r2SCAN+D4 predicts that hexagonal WMo2Se4S2 (P-6m2, #187) has an average volume per atom of 20.5 A^3/atom.

Experimentally, PbGeO3 (P2/c) has a volume of 15.95 Å³/atom (diffraction). HSE06+D3 predicts that PbGeO3 (R-3) has an average volume per atom of 14.7 A^3/atom.

In experiments on CuInSe2 (I-42d), the volume is 24.24 Å³/atom (diffraction). MACE-MPA-0 (machine-learned potential) gives orthorhombic copper indium diselenide (Fdd2, #43) an average volume per atom of 25.4 A^3/atom.

In experiments on TaOI2 (C2/m), the volume is 26.61 Å³/atom (293 K, diffraction). r2SCAN+rVV10 predicts that TaOI2 (Pmma) has an average volume per atom of 26.9 A^3/atom.

When Nb3Au (Pm-3n) is measured, the volume is 17.56 Å³/atom (diffraction). PET-OMat-S (machine-learned potential) predicts that A15 Nb3Au has an average volume per atom of 18.0 A^3/atom.

In the lab, MgInBr3 (Pnma) shows a volume of 28.69 Å³/atom (diffraction). r2SCAN+rVV10 gives rhombohedral magnesium indium bromide (MgInBr3) (R3m, #160) an average volume per atom of 29.2 A^3/atom.

CHGNet 0.3.0 (machine-learned potential) gives LaNi2Si2 (I4/mmm) an average volume per atom of 16.4 A^3/atom.

r2SCAN predicts that orthorhombic LiBeB4N5 (Cmcm, #63) has an average volume per atom of 9.3 A^3/atom.

As measured, CdTe (F-43m) has a volume of 34.01 Å³/atom (diffraction). r2SCAN+rVV10 predicts that hexagonal cadmium telluride (P6422, #181) has an average volume per atom of 30.8 A^3/atom.

rigid-ion Morse (force field) predicts that rhombohedral magnesium zinc oxide (MgZnO2) (R-3m, #166) (+0.75% biaxial strain in the (11-20) plane) has an average volume per atom of 9.4 A^3/atom.

In experiments on Na3NbO4 (C2/m), the volume is 12.16 Å³/atom (20 K, diffraction). r2SCAN predicts that Na3NbO4 (R3m) has an average volume per atom of 13.6 A^3/atom.

Experiment gives unstrained ReO3 (Pm-3m) a volume of 13.02 Å³/atom (diffraction). r2SCAN predicts that cubic rhenium trioxide (-2% biaxial strain in the (111) plane) has an average volume per atom of 12.9 A^3/atom.

r2SCAN gives orthorhombic HfNiBC (Cmcm, #63) an average volume per atom of 10.5 A^3/atom.

r2SCAN gives tetragonal ruthenium niobium nitride (RuNbN) (P4/nmm, #129) an average volume per atom of 12.7 A^3/atom.

Experimentally, SnMo6S8 (R-3) has a volume of 18.43 Å³/atom (diffraction). PBEsol gives SnMo6S8 (R-3) an average volume per atom of 17.9 A^3/atom.

When NbN (P-6m2) is measured, the volume is 10.44 Å³/atom (diffraction). PBE gives WC-type NbN (P-6m2) an average volume per atom of 10.9 A^3/atom.

r2SCAN gives monoclinic Ag4TeS7 (Pm, #6) an average volume per atom of 21.3 A^3/atom.

r2SCAN+rVV10 gives hexagonal Sc-Ru compound Sc5Ru3 (P63/mcm, #193) an average volume per atom of 18.6 A^3/atom.

PBEsol predicts that tetragonal gallium aluminum antimonide (GaAlSb2) (P-4m2, #115) has an average volume per atom of 29.0 A^3/atom.

Experiment gives unstrained Pt (Fm-3m) a volume of 15.08 Å³/atom (diffraction). MEAM (force field) predicts that face-centered cubic platinum (+1.5% uniaxial strain along [110]) has an average volume per atom of 15.1 A^3/atom.

Experiment gives BeO (P42/mnm) a volume of 6.97 Å³/atom (diffraction). r2SCAN predicts that tetragonal beryllium oxide (P42/mnm, #136) has an average volume per atom of 7.1 A^3/atom.

r2SCAN gives TaMo3S6 (Pm) an average volume per atom of 17.1 A^3/atom.

PET-OMat-S (machine-learned potential) gives monoclinic Fe-Ni compound Fe7Ni (C2/m, #12) (+0.8% uniaxial strain along [100]) an average volume per atom of 11.5 A^3/atom.

Experimentally, LiAlO2 (P41212) has a volume of 10.43 Å³/atom (345 K, diffraction). PBE gives layered α-lithium aluminate an average volume per atom of 8.4 A^3/atom.